DFT results

LiIO4 in P21212
functional: DFT (r2SCAN)
density: 5.03 g/cm³
energy above competing phases: 184 meV/atom
cohesive energy: 3.02 eV/atom

hexagonal SnSSe in P63mc, no. 186, freestanding sheet, layer count 4
functional: PET-MAD-S 1.6+D3(BJ) (machine-learned potential)
cleavage energy: 0.32 J/m2

monoclinic TaI3Br in Cm, no. 8
functional: r2SCAN+rVV10
density: 6.13 g/cm³
energy above competing phases: 12 meV/atom
cohesive energy: 3.49 eV/atom

rhombohedral PbHfO3 in R3c, no. 161
functional: DFT (r2SCAN)
bulk modulus: 96 GPa
measured: PbHfO3 (orthorhombic perovskite, Pbam): bulk modulus = 142 GPa

9R Li
functional: DFT-PBEsol
density of states within about 0.2 eV of the Fermi level: 0.495 states/eV per atom
mean Fermi velocity: 7.718 10⁵ m/s
Drude plasma energy (mean over directions): 6.524 eV
Drude plasma energy (in the basal plane): 6.496 eV
Drude plasma energy (along c): 6.579 eV
resistivity times mean free path, ρλ (mean over directions): 9.610 10⁻¹⁶ Ω m²
measured: Li (Im-3m): plasma energy = 6.4 eV (Drude fit to optical data), plasma energy = 6.4 eV (by fitting optical data)

tetragonal Bi4SiTe5 in I4/m, no. 87
functional: r2SCAN, for the best-conducting or the mean polarisation
energy of the lowest plasmon for the best-conducting or the mean polarisation: 5.61 eV

L21 Cu2TiIn
functional: r2SCAN+rVV10
volume: 14.7 Å³/atom
measured: volume = 15.05 Å³/atom (diffraction)

LaGa2Al2 in I4/mmm
functional: r2SCAN+rVV10
density: 5.50 g/cm³
energy above competing phases: -62 meV/atom
cohesive energy: 4.11 eV/atom
states at Fermi level: 0.45 per eV per atom

Cs4InCrCl8 in Cmmm
functional: r2SCAN+U
net magnetic moment: 0.00 μB/atom

δ-LiAlO2
functional: DFT (r2SCAN)
calculated band gap: 7.12 eV

tetragonal BaIr2Sn2 in I4/mmm, no. 139, non-spin-polarized
functional: DFT (r2SCAN)
density: 10.49 g/cm³
cohesive energy: 5.03 eV/atom
states at Fermi level: 0.27 per eV per atom

hexagonal Zr5Os3H in P63/mcm, no. 193
functional: a learned potential, Reuss's bound at 300 K, on a structure that the potential relaxed and DFT didn't
Reuss bulk modulus at 300 K by a learned potential: 168.8 GPa